First-principles data

r²SCAN+rVV10 run on NpOI [P4/nmm], (001) surface, ending in I over Np finished: magnetization integrated within the sphere around each topmost Np atom = 3.36 μ_B
SevenNet-l3i5 (machine-learned potential) run on YZrTaO6 [#102] finished: min. optical phonon freq. at Γ (imag. as negative) = 68.25 cm^-1
r2SCAN run on SnTa2O6 [C2/c] finished: E_hull = 0.0 meV per atom, energy of cohesion = 6.77 eV per atom, mass density = 8.20 g/cm^3, DFT+SOC formation energy = -2.736 eV per atom
HSE06, as a correction to r²SCAN+rVV10 run on molybdenum sulfide selenide (0001) [#164] (remark: edges about 0.8 eV deeper on a face of like energy) finished: surface IP (HSE06) = 4.70 eV, depth of the HSE06 conduction band minimum below the vacuum level = 3.68 eV
r2SCAN run on Zn2GaSbO6 [#146] finished: C11 = 358 GPa, C12 = 168 GPa, C13 = 127 GPa, C33 = 297 GPa, C44 = 76.5 GPa, C14 = 8.7 GPa
r2SCAN run on Ca3Pd4Zn2 [C2/m] finished: Ca 3d contribution to N(EF) in states per eV per Ca atom = 0.29, Pd 4d contribution to N(EF) in states per eV per Pd atom = 0.14, Zn 3d contribution to N(EF) in states per eV per Zn atom = 0.008
r²SCAN+rVV10 run on Hf3AlN (001) (Cmcm)/RbSmSe2 (10-14) (R-3m) stack, fit 2 finished: shortest distance across the interface = 2.51 Å, interfacial dipole shift = 1.03 eV
r2SCAN run on W3Mo (0 0 1) [#10], top layer a half-occupied layer of Mo, then W finished: isotropic surface stress f (tensile positive) = 3.0 N/m
optPBE-vdW run on Ca3Al2Si2 (1 0 0) [#71], 10.2 Å film finished: electronic DOS in a window of about ±0.2 eV centered on the Fermi energy = 0.787 states/eV per atom
r²SCAN+U run on MgV4O10 [#6] finished: CBM effective mass = 4.80 mₑ
r²SCAN + SOC run on antimony(V) oxide [#55] finished: spin-orbit-induced spin splitting in the valence band = 0.00 meV, spin-splitting coefficient αVB = 0.00 eV Å, conduction-band spin splitting = 0.00 meV, SOC-induced spin-splitting parameter α (conduction band) = 0.00 eV Å
r²SCAN+rVV10 run on InSn2I5 [#140] finished: nearest-neighbour bond length d(Sn–I) = 3.00 Å, nearest-neighbour bond length d(In–I) = 3.69 Å
HSE06 run on Rh2O3(II)-type indium(III) oxide finished: computed smallest direct band-gap energy Eg,dir = 2.53 eV, computed band-gap energy (incl. SOC) = 2.53 eV, mass density = 7.52 g/cm^3, energy relative to competing phases = 51 meV per atom [observed: In2O3 (Ia-3): band gap = 2.7 eV; In2O3 (cubic bixbyite, Ia-3): band gap = 2.7 eV (single crystal, photoemission); In2O3 (cubic, Ia-3): density = 7.18 g/cm³ (298 K)]
r2SCAN run on wurtz-stannite Ag2CdGeS4 finished: thermal expansion contribution to the band gap temperature coefficient at 300 K = -0.03 meV/K, ΔEg from zero-point lattice expansion = -12 meV, ΔEg(300 K) from thermal expansion (incl. zero-point) = -12 meV
r2SCAN run on La5In4Ga [P4/mmm] finished: avg. Bader charge (La) = 1.19 e, avg. Bader charge (In) = -1.17 e, avg. Bader charge (Ga) = -1.27 e
r²SCAN+rVV10 run on CoPaTe2 [R3m] finished: valence-band hole effective mass within the ab plane = 5.8 mₑ, mh* along c = 24 mₑ
r²SCAN+rVV10 run on tin monoselenide [#42] finished: electronic DOS at the Fermi energy = 0.044 per eV per atom
r2SCAN run on Ag6Mo10O33 [#2] finished: hole mass along an axis tilted 14° from [11−1] = 2.9 mₑ, hole mass along an axis tilted 23° from [011] = 7.5 mₑ, hole mass along an axis tilted 29° from [1−10] = 24 mₑ
r2SCAN run on Ca3Ni2Pd7 [#166] finished: G = 42.6 GPa, Young's modulus = 113 GPa, Poisson ratio (ν) = 0.33, mass density = 7.73 g/cm^3, bulk modulus = 111 GPa, A^U = 0.53
PET-MAD-S 1.6+D3(BJ) (machine-learned potential) run on CdHgZn2Se4 [#160] finished: ΔHf = -0.65 eV per atom
r2SCAN run on tetragonal STO, diffusion of interstitial Na, singly positive (remark: this method missed its lab check) finished: migration energy barrier for 3D percolation = 0.93 eV
HSE06 run on 6-manganese tetraphosphide (0 0 1), top layer P, then P and Mn, from the bulk band edges finished: surface IP = 6.27 eV
r2SCAN run on YCo3C [#221] finished: d ln M/d ln V = 1.62, bulk modulus = 156 GPa
r²SCAN + SOC run on YFeRuB2 [I-4m2] finished: orbital magnetic moment of yttrium with spins along c = -0.001 μ_B, orbital magnetic moment of iron with spins along c = 0.053 μ_B, orbital magnetic moment of ruthenium with spins along c = 0.010 μ_B, μ_orb of Fe (spins ∥ a) = 0.052 μ_B, μ_orb of Ru (spins ∥ a) = 0.013 μ_B